vdW-DF3-opt2 predicts that Ba₂Al (C2/m) has a mass density of 3.70 g/cm³, a signed distance to the hull of all other phases (positive above) of 71 meV atom⁻¹ and a density of states at the Fermi energy of 1.63 per eV per atom.

r2SCAN+rVV10 gives PdZr₂Te₄ (C2/m) a C11 of 103 GPa, a C12 of 38.5 GPa, a C13 of 42.2 GPa, a C22 of 102 GPa, a C23 of 46.3 GPa and a C33 of 94.9 GPa.

DFT-r2SCAN predicts that Y₄AuGa₃ (Pmm2) has an yttrium 4d density of states at the Fermi energy per eV per yttrium atom of 0.75, a gold 5d density of states at the Fermi energy per eV per gold atom of 0.067, a gallium 4s density of states at the Fermi energy per eV per gallium atom of 0.014 and a gallium 4p density of states at the Fermi energy per eV per gallium atom of 0.35.

r2SCAN+U predicts that BiCrAsO6 (C2) has an E_above_hull of 42 meV atom⁻¹, a mass density of 6.72 g/cm³ and a spin-orbit-corrected formation energy per atom of -1.609 eV per atom.

DFT-HSE06 predicts that a (100)-oriented surface of Ba₂HgS₃ (Pnma) (Ba-terminated, with S (out of HgS), Ba, S, Hg (out of HgS) and S beneath, from the bulk band edges) has a surface ionization energy of 3.46 eV.

DFT-r2SCAN gives SrPt₆B₂ (P6/mmm) an unscreened Drude plasma frequency ħω_p of 5.06 eV, a lowest principal unscreened plasma frequency of 4.96 eV, a lowest plasmon energy ħω_pl of 10.13 eV, a −Re(ε)/Im(ε) at a wavelength of 633 nm of 0.03, an opaque-surface solar absorptance α_sol of 40 % and a daylight transmittance of a 10 nm film of 29 %.

rev-vdW-DF2 gives AsSeI (P21/m) a ΔE_f of -0.35 eV per atom.

DFT-r2SCAN predicts that a (100)-oriented surface of Hf₂Ni₂P₃ (C2/m) (spin-restricted) has a work function φ of 4.71 eV.

DFT-PBEsol predicts that Al₂InB₂As₅ (Cm) has a speed of sound (longitudinal, polycrystalline) of 5.643 km/s, an aggregate shear-wave velocity V_S of 3.259 km/s and a Θ_D (elastic) of 399.7 K.

DFT-r2SCAN gives SrTa4S8 (C2/m) (remark: elastically unstable) a mass density of 5.96 g/cm³.

PBEsol0 predicts that neutral V_S (site 1 of 4) in GeSb₂S₄ (R3m) (supercell of 28 atoms) (remark: doubtful: the cell, or its vacuum, may be too small for this result) has a theoretical largest eigenvalue gap in the neighborhood of the Fermi level of 0.932 eV and a theoretical HOMO-LUMO gap of 0.932 eV.

DFT-HSE06 predicts that TaNb(PO4)3 (R3c) has a high-frequency dielectric constant ε_∞ of 3.07, an optical index n of 1.75, a birefringence Δn of 0.019, a reflectivity below the band gap of 0.075 and a clamped-ion polarisability of 23.9 Å³ per formula unit.

DFT-r2SCAN gives La₂ScAg (Imm2) a real dielectric function ε_1(633 nm) of -8.2 and an imaginary part of the dielectric function at 633 nm of 19.

DFT-r2SCAN gives the (100) surface of Au2AgAl (P4/mmm) (ending in half a plane of Au over AgAl) a mean in-plane tensile surface stress of 1.7 N/m.

r2SCAN+rVV10 and r2SCAN predicts that In₂S₅ (Cc) has a largest squared electromechanical coupling factor for thickness-shear vibration of 38.8 %, a maximum effective transverse piezoelectric coefficient e_31,f of 2.23 C m⁻² and a maximum thin-film energy harvesting figure of merit of 11.6 GPa.

DFT-r2SCAN predicts that CrPd₂ (Cmcm) (remark: not the ground state) has an atomic volume of 15.0 Å³ per atom.

r2SCAN+rVV10 gives wurtzite CdSe a mass density of 5.59 g/cm³, a signed distance to the hull of all other phases (positive above) of -376 meV atom⁻¹ and an energy of cohesion of 2.74 eV per atom. When it is measured, the density is 5.66 g/cm³ and the cohesive energy is 108.8 kcal/mol.

DFT-r2SCAN gives Mo₃N₂ (R3̄c) a shear elastic modulus of 149 GPa, an elastic modulus of 388 GPa, a ν of 0.30, a mass density of 9.26 g/cm³, a bulk modulus (K) of 332 GPa and a Ranganathan–Ostoja-Starzewski anisotropy index of 0.06.

DFT-r2SCAN gives Np₂Fe₃Co (P6₃/mmc) an intermediate principal plasma energy normalized to the largest of 0.86, a solar absorptance α_s (flat surface) of 38 %, a visible light transmittance of a film 10 nm thick of 16 %, a −Re(ε)/Im(ε) at a wavelength of 633 nm of 0.04, a spectral reflectance at 633 nm of 60 % and a difference in %R between polarizations (λ = 633 nm) of 2 points.

DFT-r2SCAN predicts that AgMnIrO₆ (P3̄1c) has an average Mn spin magnetic moment within the atomic sphere of 2.39 μB.

DFT-r2SCAN predicts that La₅Sn₃Br (P6₃/mcm) has a density of states at the Fermi energy of 0.41 per eV per atom.

DFT-r2SCAN predicts that Mg₃V₂O₈ (Cmce) has a Fröhlich α (electrons) of 6.08, a hole Fröhlich parameter α_h of 4.50, a hole-polaron binding energy E_b of 390 meV, an effective mass of the hole polaron of 13 m_0 and an average LO phonon energy of 81 meV.

r2SCAN+rVV10 gives CoSbS (P213) an atomic volume of 16.3 Å³ per atom. In experiments on CoSbS (Pmn21), the volume is 17.15 Å³/atom (diffraction).

DFT-r2SCAN gives TiNiPd₂ (P4/mmm) a CIE L* of 86, an a* (CIELAB colour) of -2, a CIE 1976 b* coordinate of 1 and a C* value in CIELAB color space of 2.

DFT-r2SCAN predicts that Sc₃GeC (Pm3̄m) has a mean Bader effective charge Q_B of Sc of 1.54 e, a mean Bader effective charge Q_B of Ge of -2.23 e and a mean Bader effective charge Q_B of C of -2.37 e.

HSE06+D3 predicts that Ca₁₂Al₁₄O₃₃ (I4̄) has a highest zone-center phonon frequency with LO-TO splitting of 956 cm^-1.

r2SCAN+rVV10 gives Cs₂Na₂ZnAs₂ (R3̄m) an E_above_hull of 72 meV atom⁻¹, an energy of cohesion of 2.16 eV per atom and a mass density of 3.49 g/cm³.

r2SCAN+rVV10 predicts that ZnB12H12 (P-1) has an E_above_hull of 0.0 meV atom⁻¹, an energy of cohesion of 4.38 eV per atom and a mass density of 1.52 g/cm³.

DFT-r2SCAN gives Ga₂Al₄O₉ (C2/m) a theoretical electronic band gap of 4.40 eV.

DFT-r2SCAN predicts that a (001)-oriented surface of alpha-CsB₅O₈ (terminated by a half-occupied layer of O, with 2 O, a half-occupied layer of B, B, a half-occupied layer of B, a half-occupied layer of O and O beneath, from the bulk band edges) has a conduction band minimum below the vacuum level of 2.12 eV.

DFT-HSE06 gives Cs2SnSbF (R3m) a theoretical minimum direct band gap of 1.36 eV.

DFT-r2SCAN gives Cu₃Mg₂SbO₆ (R3̄c) (for T = 300 K) a frequency at 50% cumulative lattice thermal conductivity for 100 nm grains of 117 cm^-1 and a frequency at 90% cumulative lattice thermal conductivity for 100 nm grains of 290 cm^-1.